compound; space group; case; lab value; theory; remark; result
rhombohedral BaTiO3; R3m; at 300 K; BaTiO3 (P4mm): thermal conductivity 5 W/(m K) (single crystal, in the basal plane, 300 K, steady state), thermal conductivity 4 W/(m K) (along c, 300 K, steady state); DFT (r2SCAN); -; "lattice thermal conductivity (a) 7.5 W/(m K); lattice thermal conductivity (b) 7.5 W/(m K); lattice thermal conductivity (c) 7.0 W/(m K)"
LaYRu2Si4; Pm; -; -; DFT (r2SCAN); -; "elastic constant (C11) 247 GPa; elastic constant (C12) 104 GPa; elastic constant (C13) 73.2 GPa; elastic constant (C22) 180 GPa; elastic constant (C23) 87.2 GPa; elastic constant (C33) 242 GPa"
trigonal Bi₂Pb₇; P-31m; biaxial ε_∥ = -2.4%, (0001) plane; -; PET-OMAD-S (machine-learned potential); -; volume 29.4 Å³/atom
orthorhombic S₄Sr₃Y; Cmmm; -; -; r2SCAN+rVV10; metallic, and in good metals electrons carry most of the heat; "bulk over shear modulus 1.53; longitudinal sound speed 5.55 km/s; transverse sound speed 3.28 km/s; mean sound speed 3.63 km/s; Debye temperature 369 K; minimum lattice thermal conductivity 0.78 W/(m K)"
Gadox (gadolinium oxysulfide); -; biaxial ε_∥ = +1.5%, (11-20) plane; -; DFT (r2SCAN); -; net magnetic moment 2.80 μB/atom
hexagonal Ga₆In₂Mg; P6/mmm; -; -; DFT (r2SCAN); -; "states at the Fermi level per eV per atom of its element (In 5s) 0.19; states at the Fermi level per eV per atom of its element (In 5p) 0.21; states at the Fermi level per eV per atom of its element (Ga 4s) 0.050; states at the Fermi level per eV per atom of its element (Ga 4p) 0.28"
NbPtCu4; F-43m; -; -; DFT (r2SCAN); -; states at the Fermi level 0.65 per eV per atom
tetragonal AlMg₃Pt₄; P4/mmm; -; -; DFT (r2SCAN); -; bulk modulus 148 GPa